Au4In3Sb in P2/c by MACE-MPA-0 (machine-learned potential) -> cell volume per atom 22.6 Å3/atom
Ba2HfS4 in I4/mmm, #139 by r2SCANh -> cell volume per atom 27.6 Å3/atom
CsMgCo2Br8 in P-1 by r2SCAN+U+rVV10 -> cell volume per atom 29.7 Å3/atom
NaNiTiS4 in Cm, #8, 2.5 GPa by HSE -> cell volume per atom 18.3 Å3/atom
In2Se3 in P-3m1, #164 by HSE06+D3 -> cell volume per atom 24.7 Å3/atom; vs lab value: In2Se3 (R-3m): volume 27.85 Å³/atom (diffraction)
CoPt in Pmma, #51 by MACE-MPA-0 (machine-learned potential) (remark: not the ground state) -> cell volume per atom 13.5 Å3/atom; vs lab value: CoPt (P4/mmm): volume 13.34 Å³/atom (diffraction)
LaTaO4 in C2/c, #15 by r²SCAN -> cell volume per atom 13.8 Å3/atom; vs lab value: LaTaO4 (Cmc21): volume 13.63 Å³/atom (diffraction)
Hf3TiIn in Imm2, #44 by PET-OMAD-S (machine-learned potential) -> cell volume per atom 20.5 Å3/atom